Computed values

Compound & Space group & Case & observed & Method & Remark & top zone-centre optical mode [cm-1] \\
\hline
cubic cesium antimonide & Fm-3m & - & - & HSE06 & without LO-TO splitting & 69 \\
CsTiF₅ & P4/m & - & - & r2SCAN & without LO-TO splitting & 619 \\
lutetium oxychloride (LuOCl) & P4/nmm & - & - & r2SCAN & without LO-TO splitting & 591 \\
NiRuAl2 & P4/mmm & - & - & LDA & without LO-TO splitting & 398 \\
cesium hexafluorostannate (Cs₂SnF₆) & P-3m1 & - & - & r2SCAN & without LO-TO splitting & 556 \\
CaCSe₃ & R-3c & - & - & PBEsol & without LO-TO splitting & 795 \\
Cs2KBiCl6 & Fm-3m & - & - & r2SCAN+rVV10 & without LO-TO splitting & 288 \\
Ga2AlPAs2 & I-4m2 & - & - & PBEsol & without LO-TO splitting & 387 \\
ordered Cd₀.₅Zn₀.₅S & P-4m2 & +1.2% biaxial strain in the (001) plane & - & PBE+D3(BJ) & without LO-TO splitting & 303 \\
CdHg2S3 & I-4m2 & - & - & PBEsol & without LO-TO splitting & 274 \\
ruthenium aluminide (RuAl) & Pm-3m & on the lattice of RuSi & - & r2SCAN & without LO-TO splitting & 367 \\
Ca₂ZnN₂ & I4/mmm & - & - & PET-OMAD-S (machine-learned potential) & without LO-TO splitting & 671 \\
SrAgP & P6₃/mmc & - & - & PBEsol & without LO-TO splitting & 251 \\
CsSnP & P4/nmm & - & - & PBEsol & without LO-TO splitting & 386 \\
antifluorite Li2S & Fm-3m & +3% shear strain between [110] and [001] & unstrained Li2S (Fm-3m): highest zone-centre phonon = 373 cm⁻¹ (powder, Raman spectroscopy) & PBE & without LO-TO splitting & 378 \\
AlB2-type yttrium diboride & - & +2% uniaxial strain along [11-20], other dimensions held & - & MACE-MPA-0 (machine-learned potential) & without LO-TO splitting & 592 \\
LiAlSi & F-43m & at 5 GPa & - & PBEsol & without LO-TO splitting & 409 \\
lithium fluoride (LiF) & P6₃/mmc & - & LiF (Fm-3m): highest zone-centre phonon = 305.2 cm⁻¹ & r2SCAN & without LO-TO splitting & 452 \\
barium pentafluoroaluminate (BaAlF₅) & P2₁2₁2₁ & - & - & r2SCAN & without LO-TO splitting & 703 \\
ordered Sc₀.₅In₀.₅N & P3m1 & - & - & PBEsol & without LO-TO splitting & 562 \\
defect chalcopyrite HgAl₂Se₄ & - & - & - & PET-OMAD-S (machine-learned potential) & without LO-TO splitting & 370 \\
YAuGa & P6₃/mmc & - & - & PET-OMat-S (machine-learned potential) & without LO-TO splitting & 191 \\
WNb3 & P4/mmm & - & - & MACE-MPA-0 (machine-learned potential) & without LO-TO splitting & 226 \\
InAl₂P₂As & P3m1 & - & - & PBEsol & without LO-TO splitting & 416 \\
Na2Te & Fm-3m & -2.4% biaxial strain in the (001) plane & - & PBEsol & without LO-TO splitting & 159 \\
NbAs & I41md & at 10 GPa & NbAs (body-centred tetragonal, non-centrosymmetric (C4v), I41md) at ambient pressure: highest zone-centre phonon = 275 cm⁻¹ (single crystal, 300 K, Raman spectroscopy) & PBEsol & without LO-TO splitting & 300 \\
SnGeTeI₂ & P3m1 & - & - & r2SCAN+rVV10 & without LO-TO splitting & 162 \\
hexagonal close-packed zirconium & - & +1.5% biaxial strain in the (10-10) plane & - & PET-OMat-S (machine-learned potential) & without LO-TO splitting & 118 \\
rock-salt strontium oxide & Fm-3m & at 9 GPa & SrO (Fm-3m) at ambient pressure: highest zone-centre phonon = 227 cm⁻¹ (infrared dielectric response) & PET-OMAD-S (machine-learned potential) & without LO-TO splitting & 241 \\
cubic calcium fluoride & - & -2% biaxial strain in the (001) plane & unstrained CaF2 (fluorite, Fm-3m): highest zone-centre phonon = 323 cm⁻¹ (single crystal, 300 K, Raman spectroscopy) & PBEsol & without LO-TO splitting & 343 \\
KLiHfTe₃ & P2₁/m & - & - & r2SCAN & without LO-TO splitting & 367 \\
CaZnO₂ & I4₁/amd & - & - & rigid-ion Morse (force field) & without LO-TO splitting & 609 \\